1. Nb1 S1 Se1 [P6_3mc]: r2SCAN+rVV10 largest local spin moment inside an integration sphere 0.44 Bohr magnetons, ΔE (lowest non-altermagnetic order minus lowest altermagnetic order) -6.2 meV per magnetic atom
2. intermetallic Hf3Zr3GaBi2 [P-62m], (11-20) plane strained biaxially by +3%: DFT (r2SCAN) strain component in the direction normal to (11-20) -2.179 %
3. α-germanium selenide, bromine replacing selenium: hybrid DFT (HSE06) (remark: further charges may be stable) charge-state transition level (+1/-1) referenced to the VBM 1.27 eV, charge-state transition level (+1/-1) under the CBM 0.08 eV
4. As2 Ge3 Te6 [R-3m], (0001) surface, outermost layer Te, subsurface As: r2SCAN+rVV10 surface energy per unit area 0.2 J/m²
5. Ge0.976Hf0.024O2 [P42/mnm], random alloy: DFT (r2SCAN) cell volume per atom 9 A^3/atom
6. HoPO4 (holmium phosphate) [I4_1/amd]: hybrid DFT (HSE06) (remark: 4f levels left out) computed minimum direct energy gap 8.05 eV
7. stannite Cu2BeSnS4, nitrogen replacing sulfur: r2SCAN with HSE06 band edges number of unpaired spins in charge state 0 1, number of unpaired spins in charge state -1 0.00
8. intermetallic V4WRu [Cmmm]: PET-MAD-S 1.6 (machine-learned potential) cell volume per atom 14 A^3/atom
9. 4H-silicon carbide, boron replacing carbon next to arsenic replacing silicon: hybrid DFT (HSE06) pairing energy ((As_Si-B_C)^{+1} from As_Si^{+1} + B_C^{0}, energy cost of separating the pair) 0.75 eV, pairing energy ((As_Si-B_C)^{0} from As_Si^{+1} + B_C^{-1}, energy cost of separating the pair) 1.27 eV
10. Ba2Mn2O5 (barium manganese oxide) [Imma]: hybrid DFT (HSE06) computed energy gap for one spin direction 3.53 eV
11. BaScS2 [R-3m]: DFT (r2SCAN) formation enthalpy -2.2 eV atom⁻¹
12. La6PdGe2 (lanthanum palladium germanide) [P-62m]: DFT (r2SCAN) shear modulus 17.0 GPa, Young's modulus E 45.7 GPa, Poisson coefficient 0.34, ρ 6.82 g/cm³, bulk modulus 48.7 GPa, Ranganathan–Ostoja-Starzewski anisotropy index 0.51
13. Ca2MnHfO6 (calcium manganese hafnium oxide) [P2_1/c]: r2SCAN+U Mn quadrupolar coupling constant C_Q (absolute value) 2.34 MHz, highest pure quadrupole resonance frequency of manganese 0.639 MHz, hafnium electric field gradient (V_zz) -2.90 ×10²¹ V/m², Hf-site field-gradient asymmetry parameter 0.91, Hf quadrupolar coupling constant C_Q (absolute value) 236 MHz, highest pure quadrupole resonance frequency of hafnium 46.1 MHz
14. Y7Pt2Se2 (yttrium platinum selenide) [Imm2]: DFT (r2SCAN) B_0 69 GPa
15. Ti2TeSe6 [C2/m], at 300 K: r2SCAN+rVV10 median speed of heat-carrying phonons along the highest-κ direction 2.5 km s⁻¹, median heat-carrier lifetime in the most thermally conductive direction 27 ps
16. zincblende zinc sulfide, (110) plane strained biaxially by -0.8%: PET-MAD-S 1.6 (machine-learned potential) (remark: without LO-TO splitting) highest-frequency Γ mode without LO–TO splitting 284 cm⁻¹ [experiment: unstrained ZnS (F-43m): highest zone-centre phonon = 278 cm⁻¹ (at 16 K, by Raman scattering)]